crystal & symmetry & case & experiment & theory & result \\
\hline
AlB2-type scandium diboride & #191 & at 15 GPa & ScB2 (P6/mmm) at ambient pressure: Debye temperature 550 K (calorimetric, low temperature, acoustic modes only convention, low-temperature heat capacity) & PET-OMAD-S (machine-learned potential) & elastic stiffness constant C$_{44}$ 217.2 GPa; Poisson's ratio ν$_H$ in the Hill approximation 0.144; speed of sound (longitudinal, polycrystalline) 11.39 km s⁻¹; v$_t$ (polycrystal) 7.345 km s⁻¹; Θ$_D$ (elastic) 1150 K \\
CaAlSiH & P3m1 & - & - & PBEsol & elastic stiffness constant C$_{44}$ 41.49 GPa; Poisson's ratio ν$_H$ in the Hill approximation 0.208; speed of sound (longitudinal, polycrystalline) 6.827 km s⁻¹; v$_t$ (polycrystal) 4.144 km s⁻¹; Θ$_D$ (elastic) 532.7 K \\
rutile-type silicon(IV) oxide & - & - & C44 258 GPa (stishovite, Brillouin scattering), Poisson's ratio 0.217 (stishovite), longitudinal speed of sound 11.78 km/s (stishovite, polycrystal, 298 K, ultrasonic interferometry), transverse speed of sound 7.36 km/s (stishovite, 298 K, isotropic average from elastic moduli), Debye temperature 1183 K (single crystal, from elastic constants, mean sound speed from measured single-crystal elastic constants) & PBEsol & elastic stiffness constant C$_{44}$ 240.5 GPa; Γ-point frequency of the computational cell's topmost phonon branch 926.0 cm⁻¹; Poisson's ratio ν$_H$ in the Hill approximation 0.210; speed of sound (longitudinal, polycrystalline) 11.67 km s⁻¹; v$_t$ (polycrystal) 7.070 km s⁻¹; Θ$_D$ (elastic) 1170 K \\
KYTe$_2$ & #166 & - & - & PET-OMAD-S (machine-learned potential) & elastic stiffness constant C$_{44}$ 19.92 GPa; Poisson's ratio ν$_H$ in the Hill approximation 0.245; speed of sound (longitudinal, polycrystalline) 3.370 km s⁻¹; v$_t$ (polycrystal) 1.959 km s⁻¹; Θ$_D$ (elastic) 199.4 K \\
ordered Ga$_{0.5}$Al$_{0.5}$P & #115 & - & - & GFN1-xTB (tight binding) & elastic stiffness constant C$_{44}$ 46.06 GPa; Poisson's ratio ν$_H$ in the Hill approximation 0.278; Vickers hardness predicted by an empirical model 5.491 GPa; speed of sound (longitudinal, polycrystalline) 6.274 km s⁻¹; v$_t$ (polycrystal) 3.479 km s⁻¹; Θ$_D$ (elastic) 412.3 K \\
rock-salt calcium monosulfide & - & at 4 GPa & - & PBEsol & elastic stiffness constant C$_{44}$ 33.86 GPa; Poisson's ratio ν$_H$ in the Hill approximation 0.247; speed of sound (longitudinal, polycrystalline) 7.048 km s⁻¹; v$_t$ (polycrystal) 4.083 km s⁻¹; Θ$_D$ (elastic) 487.8 K \\
CsCl-type CaTl & #221 & - & - & LDA & elastic stiffness constant C$_{44}$ 36.47 GPa; Poisson's ratio ν$_H$ in the Hill approximation 0.282; speed of sound (longitudinal, polycrystalline) 3.067 km s⁻¹; v$_t$ (polycrystal) 1.689 km s⁻¹; Θ$_D$ (elastic) 188.2 K \\
ScRu & #221 & on the lattice of TiRu & - & r2SCAN & elastic stiffness constant C$_{44}$ 68.99 GPa; direction-averaged ω$_p$ 8.268 eV; direction-averaged resistivity scaling figure of merit (ρ$_{0λ}$) 6.207 10⁻¹⁶ Ω m²; Poisson's ratio ν$_H$ in the Hill approximation 0.346; speed of sound (longitudinal, polycrystalline) 6.478 km s⁻¹; v$_t$ (polycrystal) 3.142 km s⁻¹ \\
NiAgRh$_2$ & #139 & - & - & PET-OMat-S (machine-learned potential) & elastic stiffness constant C$_{44}$ 84.42 GPa; Poisson's ratio ν$_H$ in the Hill approximation 0.343; speed of sound (longitudinal, polycrystalline) 4.832 km s⁻¹; v$_t$ (polycrystal) 2.365 km s⁻¹; Θ$_D$ (elastic) 326.5 K \\
ordered Zr$_{0.5}$Ti$_{0.5}$O$_2$ & #141 & - & - & PET-OMAD-S (machine-learned potential) & elastic stiffness constant C$_{44}$ 32.57 GPa; Poisson's ratio ν$_H$ in the Hill approximation 0.371; speed of sound (longitudinal, polycrystalline) 7.610 km s⁻¹; v$_t$ (polycrystal) 3.449 km s⁻¹; Θ$_D$ (elastic) 503.3 K \\
Pb$_5$C$_4$Ge & #156 & - & - & PET-OMAD-S (machine-learned potential) & elastic stiffness constant C$_{44}$ 19.08 GPa; Poisson's ratio ν$_H$ in the Hill approximation 0.346; speed of sound (longitudinal, polycrystalline) 3.359 km s⁻¹; v$_t$ (polycrystal) 1.628 km s⁻¹; Θ$_D$ (elastic) 199.0 K \\
ilmenite-type magnesium metagermanate & - & at 4 GPa & MgGeO3 (ilmenite structure, R-3) at ambient pressure: longitudinal speed of sound 7.97 km/s (polycrystal), transverse speed of sound 4.21 km/s (polycrystal) & PET-OMAD-S (machine-learned potential) & elastic stiffness constant C$_{44}$ 89.34 GPa; Poisson's ratio ν$_H$ in the Hill approximation 0.277; speed of sound (longitudinal, polycrystalline) 8.046 km s⁻¹; v$_t$ (polycrystal) 4.466 km s⁻¹; Θ$_D$ (elastic) 697.4 K \\